With G0W0@r²SCAN, with spin-orbit coupling where it matters, at 300 K, we obtain for BiNbO4 (C2/c) (start: r²SCAN, carriers: holes) a hole DOS effective mass (G0W0) of 1.84 m₀.
With r²SCAN+U+rVV10, we obtain for monoclinic Mn2AgKBr6 (#15) a hull distance of 95 meV atom⁻¹ and a crystallographic density Dx of 3.86 g cm⁻³.
With r²SCAN+rVV10 shifted to the HSE06 gap, we obtain for monoclinic ZnPaBaP3 (#11) a zero-frequency electronic refractive index of 3.26, a high-frequency relative permittivity of 10.6, a refractive index n (λ = 589 nm) of 4.17, a long-wavelength birefringence of 0.425, a birefringence (λ = 589 nm) of 0.995 and a lowest photon energy with direct absorption coefficient α_dir ≥ 1 μm⁻¹ of 1.58 eV.
With r²SCAN, we obtain for tetragonal Ga3AgAs2Se2 (#115) a linear strain along a (%) per 1% increase in volume of 0.35 and a per cent change in c-axis length for a unit-cell volume change of 1 per cent of 0.31.
With HSE06 with spin–orbit coupling, we obtain for free carriers (electrons) in triclinic Zr3Y4O12 (#2) a (PF/τ)_max (300 K) of 7.1 ×10¹⁰ W/(m K² s), a (PF/τ)_max (600 K) of 15 ×10¹⁰ W/(m K² s) and a (PF/τ)_max (900 K) of 17 ×10¹⁰ W/(m K² s).
With optB88-vdW, we obtain for alpha-Sn2Pd an a of 6.594 angstrom and a length of lattice vector c of 24.901 angstrom. When it is measured, a = 6.491, c = 24.353 Å (diffraction).
With HSE, we obtain for triclinic In2HgTe2Se2 (#1) a calculated bandgap of 1.2 eV.
Calculations on orthorhombic BiCu2Rb4As (#38) with r²SCAN+rVV10 yield a calculated bandgap of 1.1 eV.
With r²SCAN, we obtain for trigonal RaTlIO6 (#149) a me* in the ab plane of 0.40 m₀ and a conduction-band effective mass along c of 0.56 m₀.
Calculations on rhombohedral VNb3AgS8 (#160) with r²SCAN+rVV10 yield a V/N of 19 Å^3/atom.
Calculations on the point defect Cu_Mn in Cu2Sb-type manganese aluminum germanide (1 of 8 replaced) with GGA-PBEsol yield a substitutional energy of 0.6 eV.
Calculations on the point defect H_i in monoclinic zirconia with r²SCAN with HSE06 band edges yield a (−1/+1) thermodynamic transition level above the valence band edge of 3.91 eV and a (−1/+1) thermodynamic transition level below the conduction band edge of 1.30 eV.
Calculations on monoclinic PbCa2SrBr8 (#10) with r²SCAN+rVV10 yield a hull distance of 32 meV atom⁻¹, an E_coh of 3.76 eV/atom, a crystallographic density Dx of 4.09 g cm⁻³ and a spin-orbit-corrected formation energy per atom of -1.960 eV/atom.
Calculations on amorphous Si64B26La10 oxide with r²SCAN+rVV10 (remark: a learned potential made the glass) yield a dens. of 2.633 g cm⁻³, a tensile modulus of 48.816 GPa, a mean number of nearest neighbours around a cation of 3.962, an average bond length d_avg of 1.710 angstrom and a ΔE_form of -2.935 eV/atom.
Calculations on orthorhombic CrTa2Si6 (#21) with r²SCAN yield a plasma frequency ωp of 1.74 eV, a square root of the mean-square Fermi velocity of 3.31 ×10⁵ m/s, a ρ0λ product of 56.4 ×10⁻¹⁶ Ω m², a minimum plasma energy ħω_p of 1.51 eV, a maximum Drude plasma frequency of 1.92 eV and a best-axis ρλ of 47.0 ×10⁻¹⁶ Ω m².
Calculations on Rh2Ga2Sn (P-3m1) with HSE yield a lowest zone-center optical phonon frequency (negative if imaginary) of 99.54 cm^-1.
Calculations on trigonal Pb2SiGe2C (#156) with HSE yield a shear sound speed (polycrystalline) of 2.197 km/s and an elastic Debye temperature θD of 254.1 K.
With r²SCAN, we obtain for YRuGa2 (P21/m) an electric field gradient (EFG) Vzz at gallium nuclei of 6.72 ×10²¹ V/m², an asymmetry parameter of the electric field gradient at Ga of 0.95, a Ga quadrupolar coupling magnitude of 27.8 MHz and a highest ν_NQR(Ga) of 15.9 MHz.
Calculations on ZnIn3PTe2Se2 (P1) with DFT-LDA (remark: doubtful: it includes the strain energy of another functional's geometry) yield an E_f of -0.4 eV/atom.
With r²SCAN+rVV10 with HSE06 band edges, we obtain for Nd on Hg's site in HgCd2S3 (Cmc21) (in the growth that favours it most) a formation energy (charge +1, Fermi level at VBM) of -0.06 eV and a formation energy (charge 0, Fermi level at VBM) of 1.53 eV.
Calculations on orthorhombic MnYGe2 (#63) with r²SCAN yield an E_f of -0.5 eV/atom.
With r²SCAN, we obtain for orthorhombic IrNi (#62) a shortest Ni–Ir bond length of 2.57 angstrom.
Calculations on orthorhombic Sn5STe4 (#44) (at 8 GPa) with GGA-PBEsol yield an a of 4.201 angstrom, a lattice parameter b of 29.62 angstrom, a length of lattice vector c of 4.200 angstrom, a crystallographic density Dx of 7.217 g cm⁻³, an average nearest-neighbor distance of 2.895 angstrom and a smallest first-neighbour distance of sulfur of 2.704 angstrom.
With GGA-PBEsol, we obtain for the (001) surface of GaP (P42/mnm) (5.8 Å film) a surface ionization potential (IP) of 5.3 eV. As measured, GaP (F-43m) has a surface ionisation energy of 6 eV (approximate).